Values from experiment

composition & method & cell volume \\
\hline
GaN (zincblende, F-43m, 8 atoms per cell) & experiment & 92.96 Å³, or 11.62 Å³ per atom \\
K2CeP2O8 (I41/amd, Z = 4, diffraction) & experiment & 824.9 Å³, or 15.86 Å³ per atom \\